Simulation summary

According to r2SCAN+rVV10, CuCs$_{2}$GeBr$_{2}$Cl$_{4}$ (I4/mmm, No. 139) has an average volume per atom of 26.7 Å³ per atom.
According to r2SCAN+U, arsenic pentoxide (As$_{2}$O$_{5}$) (I2$_{1}$3, No. 199) has a total magnetic moment per atom of 0.00 μ_B/atom.
According to DFT (r2SCAN), Al$_{2}$GaBC$_{3}$ (P6$_{3}$cm, No. 185) has a calculated energy band gap of 1.64 eV.
At the DFT (PBE) level, Y$_{2}$CI (P6$_{3}$/mmc, No. 194) shows an average volume per atom of 22.7 Å³ per atom.
According to SevenNet-0 (machine-learned potential), HfZr2N3 (P-3m1) has a bulk modulus B$_{0}$ of 268 GPa.
According to PW91, the (11-20) surface of AlBN2 (R3m) (4.3 Å film) (remark: doubtful: it includes the strain energy of another functional's geometry) has a specific surface energy of 1.85 J/m2.
At the PET-OMAD-S (machine-learned potential) level, rock-salt CaSe (Fm-3m) (at 2 GPa) shows a κ$_{l}$,avg (300 K) of 18.36 W m⁻¹ K⁻¹ and a κ$_{l}$,avg (300 K, no isotope scattering) of 19.86 W m⁻¹ K⁻¹.
At the DFT (PBE) level, YInScN$_{3}$ (P3m1, No. 156) (remark: doubtful) shows a harmonic average of the effective mass of holes over crystal directions of 0.431 mₑ.
According to DFT (PBEsol), gamma′-PtFe$_{3}$N has an electrical resistivity due to phonon scattering at room temperature along the least resistive direction of 23.37 uOhm cm, an average transport spin polarization P (phonon scattering only) of 54 %, a magnitude of the average transport spin polarization (electron–phonon scattering only) of 54 % and a largest phonon-limited transport spin polarisation along any direction of 54 %.
According to DFT (r2SCAN), silicon-XII (+1% uniaxial strain along [0001], other dimensions held) has a lowest zone-center optical phonon frequency (negative if imaginary) of 152.8 cm-1.
At the DFT (PBE) level, B2 AgMg (Pm$\bar{3}$m, No. 221) shows a density of states N(E) averaged over approximately E$_{F}$ ± 0.2 eV of 0.288 states/eV per atom, a mean Fermi speed of 12.63 10⁵ m/s, a free-carrier plasma energy averaged over all directions of 8.416 eV and a direction-averaged ρλ of 9.240 10⁻¹⁶ Ω m².
According to DFT (r2SCAN), Be$_{2}$MoC$_{2}$ (P6$_{3}$/mmc, No. 194) has a calculated energy band gap of 0.00 eV.
As measured, PbSnF4 (P4/nmm) has a density of 6.57 g/cm³ (tetragonal, X-ray density). At the DFT (r2SCAN) level, alpha-lead tin fluoride (P4/nmm, No. 129) shows a ρ of 6.84 g cm⁻³ and a cohesive energy of 4.09 eV per atom.
When Cr2O3 (corundum, R-3c) is measured, the density is 5.21 g/cm³. According to PBE+U, chromia (Cr$_{2}$O$_{3}$) (R$\bar{3}$, No. 148) has a ρ of 4.85 g cm⁻³.
At the DD-RSH-CAM with spin-orbit coupling level, Cs$_{4}$K$_{2}$O$_{6}$ (Immm, No. 71) shows a calculated smallest vertical gap relative to the band gap E$_{g}$, both from DD-RSH-CAM of 0.06 eV.
According to r2SCAN+rVV10, NaEu2BiO6 (R3) has a ρ of 7.24 g cm⁻³ and a cohesive energy of 4.78 eV per atom.
At the PBEsol on HSE06 bands + spin-orbit coupling level, Al$_{2}$ScN$_{3}$ (P3m1, No. 156) (+2% uniaxial strain along [0001]) shows a μ$_{n}$ (directional avg., T = 300 K) of 43.84 cm2/V·s, an electron mobility along the stress direction at room temperature of 65.17 cm2/V·s, an average μ$_{e}$ perpendicular to the stress direction at room temperature of 33.17 cm2/V·s, a μ$_{p}$ at room temperature (isotropic average) of 13.29 cm2/V·s, a hole mobility parallel to the applied stress at room temperature of 4.067 cm2/V·s and an average hole mobility perpendicular to the stress at room temperature of 17.90 cm2/V·s.
At the hybrid DFT (HSE06) level, LiSbO3 (Fddd) shows a calculated direct gap E$_{g}$^dir of 4.79 eV and a ρ of 4.96 g cm⁻³.
According to DFT (r2SCAN), AgAu2Zn (Pmmn) has an average volume per atom of 16.6 Å³ per atom.
In the lab, Fe2O3 (γ, Fd-3m) shows a saturation moment per atom of 0.48 μB (per Fe8/3O4 formula unit). At the hybrid DFT (HSE06) level, ferric oxide (Fe$_{2}$O$_{3}$) (Imma, No. 74) shows a total magnetic moment per atom of 0.50 μ_B/atom.
According to DFT (PBEsol), HfNiSi (F-43m) has a lowest zone-center optical phonon frequency (negative if imaginary) of 245.4 cm-1 and a Δn (n$_{e}$ − n$_{o}$) of 0.000.
In experiments on unstrained TaC (Fm-3m), the plasma energy is 7.9 eV (fit to optical phase data). At the DFT (r2SCAN) level, rocksalt tantalum carbide (+0.5% biaxial strain in the (001) plane) shows a density of states N(E) averaged over approximately E$_{F}$ ± 0.2 eV of 0.307 states/eV per atom, a mean Fermi speed of 9.885 10⁵ m/s, a free-carrier plasma energy averaged over all directions of 8.387 eV, a basal-plane Drude plasma energy ħω_p of 8.387 eV, a Drude plasma energy ħω_p along the c axis of 8.386 eV and a direction-averaged ρλ of 7.038 10⁻¹⁶ Ω m².
At the r2SCAN, of the electrons alone, at long wavelengths level, InS$_{2}$H (R3m, No. 160) shows a refractive index of 2.224 and a Δn of 0.163.
At the PBE+U level, NiMn$_{3}$As$_{2}$O$_{9}$ (C2, No. 5) shows a largest single-site spin moment (m$_{max}$) of 4.620 μ_B.
According to DFT (PBEsol), rocksalt cesium hydride has a Poisson's ratio (Hill) of 0.204, a longitudinal acoustic velocity (polycrystalline average) of 2.365 km s⁻¹, a transverse wave speed c$_{T}$ in a polycrystalline solid of 1.441 km s⁻¹ and a θ$_{D}$ from elastic constants of 151.4 K.
At the DFT (PBE) level, ordered Ba$_{0.5}$Sr$_{0.5}$Te (P6$_{3}$/mmc, No. 194) shows a ρ of 4.89 g cm⁻³, a signed distance to the hull of all other phases (positive above) of 34 meV/atom and a cohesive energy of 3.83 eV per atom.
At the linear response in PBEsol level, dicalcium nitride (Ca$_{2}$N) (R$\bar{3}$m, No. 166) shows an electron-phonon coupling strength of 0.10.
According to DFT (r2SCAN), Cr$_{7}$Se$_{9}$Cl$_{3}$ (Cm, No. 8) has a total magnetic moment per atom of 1.11 μ_B/atom.
At the r2SCAN+rVV10 level, BiK$_{2}$Cs (F$\bar{4}$3m, No. 216) shows a ρ of 3.99 g cm⁻³, a signed distance to the hull of all other phases (positive above) of 96 meV/atom and a cohesive energy of 1.75 eV per atom.
According to DFT (r2SCAN), Zr2Pt2GaBi (P-4m2) has a ρ of 11.06 g cm⁻³, a signed distance to the hull of all other phases (positive above) of -26 meV/atom and a cohesive energy of 5.61 eV per atom.
According to r2SCAN+rVV10 with independent particles and HSE06's gap, where absorption reaches 1 per μm, Cs3Au3Sb2 (R-3m) (gap: HSE06, wavelength: 589, thickness: 500) (remark: by direct transitions alone, 0.17 eV above the indirect gap) has an absorption onset (α = 1 μm⁻¹) of 1.87 eV.
According to DFT (r2SCAN), Sn$_{4}$Rh$_{6}$B (P$\bar{6}$m2, No. 187) has a ρ of 9.67 g cm⁻³, a cohesive energy of 5.01 eV per atom and a density of states at the Fermi energy of 0.55 per eV per atom.